According to HSE06+D3, Mg2B3N3Te2 (space group P321) has a formation energy from the elements of -1.14 eV atom⁻¹.
At the r2SCAN+U level, FeK<sub>2</sub>O<sub>3</sub> (space group Cmcm) shows a volume of 17.9 Å³/atom.
According to hybrid DFT (HSE06), HgS (space group P6<sub>3</sub>mc) has a theoretical energy band gap of 0.48 eV. As measured, HgS (red HgS, P3121) has a band gap of 2.1 eV.
At the DFT-PBEsol level, AuCu3-type Sn<sub>3</sub>Y shows a lowest optical-branch frequency at the BZ center (negative for an imaginary mode) of 75.07 cm^-1, a λ<sub>ep</sub> of 0.977 and an electron mean free path (EMFP) at 300 K of 4.713 nm.
At the DFT (r2SCAN) level, YbBCO (Ba<sub>2</sub>Cu<sub>3</sub>O<sub>7</sub>Yb) (remark: the magnetic order is undecided) shows a magnetic moment of 0.07 μB/atom.
According to DFT-PBEsol, NiP<sub>4</sub>Si<sub>3</sub> (space group I-42m) ((001) plane strained biaxially by -3%) has a relative change in the (001) interplanar spacing of 2.886 %.
At the HSEsol level, hexagonal TeZn (space group P6<sub>3</sub>mc) shows a theoretical energy band gap of 2.16 eV. Experiment gives TeZn (P63mc) a band gap of 2.3 eV (nanostructure, micro-photoluminescence of single nanowires at room temperature).
At the r2SCAN+rVV10 level, Ge2ON2 (space group Cmc21) shows a theoretical energy band gap of 3.40 eV.
At the DFT (r2SCAN) level, BiCs<sub>2</sub>F<sub>6</sub>Tl (space group Fm-3m) shows a volume of 23.5 Å³/atom. Measurements on it find a volume of 23.01 Å³/atom (diffraction).
According to rev-vdW-DF2, I<sub>5</sub>Rb<sub>7</sub> (space group R3m) has a formation energy from the elements of -1.16 eV atom⁻¹.
According to DFT (r2SCAN), H<sub>3</sub>NaPt (space group Pm-3m) has a formation energy from the elements of -0.37 eV atom⁻¹.
At the r2SCAN+rVV10 level, CaSnTe2 (space group P4/nmm) shows a magnetic moment of 0.00 μB/atom.
At the r2SCAN+D3(BJ)-ATM level, CHfNTi (space group P3m1) shows a D(E) averaged from about 0.2 eV below to about 0.2 eV above E<sub>F</sub> of 0.475 states/eV per atom and a Fermi velocity averaged over the Fermi surface of 3.581 10⁵ m/s.
At the DFT (r2SCAN) level, K<sub>2</sub>LiO<sub>4</sub>V (space group C222<sub>1</sub>) shows a magnetic moment of 0.00 μB/atom.
According to DFT-PBEsol, wurtzite BP (space group P63mc) (at 4 GPa) has an electron effective mass m* of 0.34 m₀. In experiments on BP (zincblende, F-43m) at ambient pressure, the electron mass is 0.67 m_e (300 K).
According to r2SCAN+rVV10, alpha-quartz GeO2 (space group P3121) has a formation energy from the elements of -1.80 eV atom⁻¹. Experiment gives it a formation enthalpy of -550 kJ/mol (298 K, thermochemical tables).